DFT results

According to PBEsol, a neutral missing Rb atom (v_Rb) in RbK3Au2Sb2 in #6 (32-atom cell, from the pure elements) has a formation energy of 1.47 eV.
At the r²SCAN level, a neutral missing Ge atom (v_Ge) in calcium metagermanate wollastonite (site 2i at 0.23 0.11 0.32, Ge-rich) shows a change of net moment of 0.0 μB.
According to r²SCAN, BaZnOSe in #186 has a net magnetic moment of 0.00 μB per atom.
At the r²SCAN level, Ti3VS4 in P2/m shows a site moments (V) of 1.97 μB.
At the r²SCAN+U level, TiV2O6 in #84 shows a largest atomic moment of 0.79 μB, a magnetisation of 0.26 T and a lead of parallel spins over the best other order of 2 meV per magnetic atom.
According to r²SCAN+U and HSE06, MgMnGeO4 in #62 has an electronic permittivity of 3.21, an ionic permittivity of 5.37, a refractive index of 1.79, a birefringence of 0.036, a reflectance below the gap of 0.081 and an electronic polarisability of 8.25 Å³ per formula unit.
According to HSE06, SrTaIr2Al in I-4m2 (remark: doubtful: it includes the strain energy of another functional's geometry) has a formation energy of -0.65 eV per atom.
According to r²SCAN with HSE06's shift, amorphous Al39Y26Si18Ba17 oxynitride with 41% N (remark: a learned potential made the glass) has a calculated Tauc gap of 3.747 eV and a refractive index at 633 nm of 1.970.
According to r²SCAN, Ca7Pt2Au2 in Imm2 has a colour CIELAB (L*) of 85, a colour CIELAB (a*) of -3, a colour CIELAB (b*) of 17 and a colour CIELAB (C*) of 17.
At the r²SCAN level, Mn2CoAl in #216 (remark: doubtful: the run may have ended in a false, metastable or unconverged electronic or spin state) shows a lattice constant a of 5.906 Å, a density of 6.311 g/cm³, a mean distance to the nearest neighbour of 2.558 Å, a shortest distance from Mn to its first shell of neighbours of 2.558 Å and a longest distance from Mn to its first shell of neighbours of 2.558 Å. When Mn2CoAl (F-43m) is measured, a = 5.798 Å (polycrystal, powder X-ray diffraction).
According to r²SCAN, NdBi2O4I in P4/mmm has a highest phonon frequency of 537 cm-1, a mean phonon frequency of 238 cm-1, a Debye temperature of the mean phonon frequency of 456 K, a widest phonon gap of 7 cm-1, a zero point energy of 44.2 meV/atom and an isochoric specific heat at 298 K of 0.230 J/(g K).
At the r²SCAN+rVV10 shifted to the HSE06 gap level, RbK3ZnSb2 in #194 shows a refractive index at long wavelengths of 2.45, an electronic permittivity of 6.02, a refractive index at 589 nm of 3.20, a birefringence at long wavelengths of 0.617, a birefringence at 589 nm of 1.463 and an onset of direct absorption at 1 per μm of 1.91 eV.
At the r²SCAN+U level, AgCoIrF6 in #163 shows an energy above hull of 53 meV/atom, a density of 6.08 g/cm³ and a formation energy with spin-orbit coupling of -1.733 eV/atom.
According to r²SCAN, an In-for-Sn substitution (In_Sn) (site 3 of 3) in Pb5Sn3S4Se4 in #25 (1 in 6) has a lattice constant a of 6.007 Å, a lattice constant b of 6.021 Å, a lattice constant c of 12.10 Å, a mean distance from the doped site to its 6 nearest neighbours of 2.973 Å and a change in volume per atom of -1.005 %.
At the r²SCAN level, Mg8InGa2 in #12 shows a states at the Fermi level of 0.33 per eV per atom.
At the r²SCAN level, Sc5Co2 in C2/c shows a unscreened plasma energy of free electrons of 1.60 eV, a least unscreened plasma energy over polarisations of 1.51 eV, a lowest plasmon of 13.04 eV, a sunlight absorbed by an opaque piece of 44 %, a daylight through a 10 nm film of 21 % and a width of hyperbolic range of 0.00 eV.